w-boron nitride [No. 186], T = 300 K
functional: r²SCAN
lattice contribution to the thermal conductivity along a within one grain of size 100 nm: 190 W/m-K
κ<sub>L</sub> along b in a single 100 nm grain: 190 W/m-K
c-axis lattice thermal conductivity of a single 100 nm grain: 180 W/m-K

ordered Zr<sub>0.5</sub>Ti<sub>0.5</sub>As [No. 187]
functional: r²SCAN
plasma frequency: 2.44 eV
rms Fermi velocity ⟨v_F²⟩^(1/2): 3.17 ×10⁵ m/s
ρλ: 28.1 ×10⁻¹⁶ Ω m²
minimum plasma frequency: 1.88 eV
ħω_p (max): 2.67 eV
resistivity scaling figure of merit ρλ for the best axis: 24.5 ×10⁻¹⁶ Ω m²

Li<sub>5</sub>Co<sub>2</sub>MnO<sub>8</sub> (lithium cobalt manganese oxide) [No. 1]
functional: HSE06
calculated VBM–CBM gap: 2.77 eV

Mo3Rh2Co [P-6m2]
functional: PET-OMat-S (machine-learned potential)
lowest ω<sub>opt</sub>(Γ) (< 0 if imaginary): 69.50 1/cm

SbGaCl6 [R-3]
functional: GGA-PBEsol
volume: 23.9 Å³/atom
observed: SbGaCl6 (P21/c): volume 29.48 Å³/atom (diffraction)

ScGaTeO<sub>6</sub>(201) surface [No. 102]
functional: r²SCAN
specific surface energy: 1.41 J/m2

Li<sub>6</sub>CrI<sub>8</sub> (lithium chromium iodide) [No. 139]
functional: r2SCAN+U+rVV10
net magnetic moment μ: 0.27 μB/atom

2H-molybdenum sulfide selenide [No. 186], hydrogen interstitial
functional: r2SCAN+rVV10 with HSE06 band edges
number of unpaired electrons in the +1 charge state: 0.00
number of unpaired electrons in the 0 charge state: 1
number of unpaired electrons in the -1 charge state: 0.00

delafossite cuprous aluminate [No. 166]
functional: SevenNet-0 (machine-learned potential)
enthalpy of formation: -2.11 eV atom⁻¹

Y<sub>2</sub>Ni<sub>4</sub>AuAs<sub>3</sub> (yttrium nickel gold arsenide) [No. 115]
functional: r²SCAN
imaginary dielectric function ε<sub>2</sub> (interband only) at 0.5 eV: 64
imaginary dielectric function ε<sub>2</sub> (interband only) at 0.75 eV: 38
imaginary dielectric function ε<sub>2</sub> (interband only) at 1 eV: 27
imaginary dielectric function ε<sub>2</sub> (interband only) at 1.25 eV: 24
imaginary dielectric function ε<sub>2</sub> (interband only) at 1.5 eV: 18
imaginary dielectric function ε<sub>2</sub> (interband only) at 2 eV: 13

HfAuSi (hafnium gold silicide) [No. 63]
functional: r²SCAN
unscreened free-electron (Drude) plasma energy: 4.67 eV
smallest principal value of unscreened ħω_p: 2.84 eV
lowest volume plasmon energy E<sub>p</sub>: 14.51 eV
absorptance averaged over the solar spectrum in the opaque limit: 44 %
luminous transmittance of a 10 nm thick film: 21 %
spectral extent of optical hyperbolicity: 0.00 eV

Na<sub>2</sub>MgF<sub>4</sub> (sodium magnesium fluoride) [No. 55]
functional: r²SCAN
average Bader charge of Na: 0.90 e
average Bader charge of Mg: 1.79 e
average Bader charge of F: -0.90 e

Li<sub>4</sub>BeN<sub>2</sub> (lithium beryllium nitride) [No. 166]
functional: r²SCAN
calculated VBM–CBM gap: 2.50 eV

FePdP (iron palladium phosphide) [No. 189], transition: Néel
functional: r2SCAN disordered spins
MFA antiferromagnetic ordering temperature T_N from disordered magnetic moments: 694 K

LiFe2F6 [P42nm]
functional: r2SCAN+U
vibrational Helmholtz energy A<sub>vib</sub> at 50 K: 53 meV/atom
vibrational Helmholtz energy A<sub>vib</sub> at 100 K: 51 meV/atom
vibrational Helmholtz energy A<sub>vib</sub> at 200 K: 41 meV/atom
vibrational Helmholtz energy A<sub>vib</sub> at 298 K: 22 meV/atom
vibrational Helmholtz energy A<sub>vib</sub> at 600 K: -76 meV/atom
vibrational Helmholtz energy A<sub>vib</sub> at 1000 K: -262 meV/atom

Cr-Rh-Ir compound CrRh<sub>4</sub>Ir [No. 65]
functional: r²SCAN
lightness (L*): 89
CIELAB a*: 1
b* value: 2
metric chroma C*<sub>ab</sub>: 2